Experimentally, I3PbTl (Cmcm) has a band gap of 2.23 eV (powder, 295 K, diffuse reflectance). We ran LAK on I3PbTl in Cmcm (geometry from r2SCAN plus rVV10 nonlocal correlation) and found that its calculated minimum direct band gap is 2.64 eV.
We ran HSE06 on AlAs2Li3 in Ibam and found that its calculated minimum direct band gap is 2.00 eV and its calculated energy gap including spin-orbit interaction is 1.67 eV.
When MgMnS8Sc4 in R3m is calculated with HSE06, the calculated minimum direct band gap is 2.42 eV.
We ran HSE06 on Cl6K2Mn in Fm-3m and found that its calculated minimum direct band gap is 2.03 eV.
We ran r2SCAN on Li4O6OsTc in C2 and found that its calculated minimum direct band gap is 0.65 eV and its calculated energy gap including spin-orbit interaction is 0.57 eV.
We ran HSE06 on beta-AgO3V in C2/m and found that its calculated minimum direct band gap is 3.38 eV and its calculated energy gap including spin-orbit interaction is 3.29 eV.
When CsCl-type CsAu in Pm-3m (on the r2SCAN structure) is calculated with evGW0, the calculated minimum direct band gap is 3.27 eV.
We ran HSE06 on F3Li2Rb in I4/mmm and found that its calculated minimum direct band gap is 9.66 eV and its calculated energy gap including spin-orbit interaction is 9.48 eV.
When CeSe4Tl4 in C2/m is calculated with HSE06, the calculated minimum direct band gap is 1.49 eV, the calculated energy gap including spin-orbit interaction is 1.05 eV and the calculated SOC-corrected minimum direct gap is 1.34 eV.
When CuLaNb2O7 in I-4m2 is calculated with HSE06, the calculated minimum direct band gap is 0.95 eV.
In the lab, S2W (P-6m2) shows an optical gap of 2.0 eV (film, 1 layer, photoluminescence). In the lab, S2W (phase not stated) shows a smallest direct gap of 1.93 eV (single crystal, 5 K, exciton transition at K point, optical absorption). When S2W in P-6m2 is calculated with GW (G0W0@r2SCAN), the calculated minimum direct band gap is 2.33 eV, the Z_VBM is 0.76, the quasiparticle weight at the conduction band minimum is 0.76, the calculated energy gap including spin-orbit interaction is 1.84 eV and the calculated SOC-corrected minimum direct gap is 2.06 eV.
We ran HSE06 on As2BaCdMg in P3m1 and found that its calculated minimum direct band gap is 1.31 eV and its calculated energy gap including spin-orbit interaction is 1.22 eV.